DFT results

chromium (Cr) (space group Im-3m) / PET-OMAD-S (machine-learned potential) / volume per atom: 11.1 Å³/atom; vs expt.: volume 11.99 Å³/atom (diffraction)
Bi2 Li1 Sb1 (space group P4/mmm) / r2SCAN+rVV10 / volume per atom: 27.5 Å³/atom
ordered CdS0.5Te0.5 (space group P-4m2), -0.75% biaxial strain in the (001) plane / PBE+D3(BJ) / volume per atom: 29.5 Å³/atom
lithium hexafluoroaluminate (Li3AlF6) (space group R-3) / GGA-PBEsol / volume per atom: 9.6 Å³/atom
WMoC2 (space group P-6m2) / GGA-PBEsol / volume per atom: 10.2 Å³/atom
Lu1 Pd2 Si1 (space group Pnma) / r2SCAN meta-GGA / volume per atom: 16.9 Å³/atom
NaGe2N3 (space group Cmc21) / r2SCAN meta-GGA / volume per atom: 12.2 Å³/atom
divanadium carbide (V2C) (space group P-3m1) / GGA-PBE / volume per atom: 11.0 Å³/atom; vs expt.: V2C (Pbcn): volume 10.99 Å³/atom (diffraction)